First-principles data

Crystal & Space group & Method & C$_V$ at 50 K [J/(mol K)] & C$_V$ at 100 K [J/(mol K)] & C$_V$ at 200 K [J/(mol K)] & C$_V$ at 298 K [J/(mol K)] & C$_V$ at 600 K [J/(mol K)] & C$_V$ at 1000 K [J/(mol K)] & experimental value \\
\hline
InAl$_3$Sb$_4$ & P-43m & r²SCAN+rVV10 & 67.2 & 120.8 & 169.6 & 184.8 & 195.2 & 198.4 & - \\
MgMn$_2$F$_6$ & P4$_2$/mnm & r²SCAN+U & 31.5 & 90.0 & 162.9 & 191.7 & 215.1 & 221.4 & - \\
CoZr$_6$Cl$_{15}$ & Im-3m & r2SCAN & 145 & 321 & 466 & 508 & 539 & 546 & - \\
Co(NO$_3$)$_2$·2H$_2$O & P2$_1$/c & r²SCAN+U+rVV10 & 39 & 99 & 165 & 207 & 279 & 318 & - \\
Ba$_4$TeSe$_3$ & Pmmm & r²SCAN+rVV10 & 114.4 & 170.4 & 192.0 & 196.0 & 198.4 & 199.2 & - \\
AgGaTeS & Cc & r²SCAN+rVV10 & 40.0 & 66.8 & 87.6 & 94.0 & 98.4 & 99.2 & - \\
LiLa$_2$IrO$_6$ & P2$_1$/c & r2SCAN & 38 & 89 & 164 & 200 & 235 & 244 & - \\
K2AgAuTe2 & P-6m2 & r²SCAN+rVV10 & 85.8 & 126.6 & 143.4 & 146.4 & 148.8 & 149.4 & - \\
RbZn$_4$As$_2$P & P4/mmm & r2SCAN & 85.6 & 145.6 & 182.4 & 191.2 & 197.6 & 198.4 & - \\
ZrTa$_2$N & P4/nmm & r2SCAN & 23.2 & 52.8 & 77.6 & 87.6 & 96.4 & 98.4 & - \\
orthorhombic CdP$_2$ & - & r2SCAN & 19.8 & 36.9 & 57.3 & 65.4 & 72.3 & 73.8 & CdP2 (P43212): heat capacity 68.19 J/(mol K) (300 K) \\
CoCrSe2 & Pmm2 & r²SCAN+rVV10 & 28.4 & 60.4 & 86.0 & 92.8 & 98.0 & 99.2 & - \\
Ca6Se5 & C2/m & r²SCAN+rVV10 & 84 & 186 & 246 & 262 & 271 & 273 & - \\
Ba$_3$V$_2$O$_3$S$_4$ & P6$_3$ & r2SCAN & 79 & 160 & 232 & 259 & 286 & 294 & - \\
CuSiAsS & R3m & r2SCAN & 22.0 & 48.4 & 76.8 & 87.6 & 96.4 & 98.4 & - \\
Li$_2$Al$_2$Si$_3$O$_{10}$·2H$_2$O & Fdd2 & r2SCAN & 48 & 136 & 262 & 343 & 462 & 513 & - \\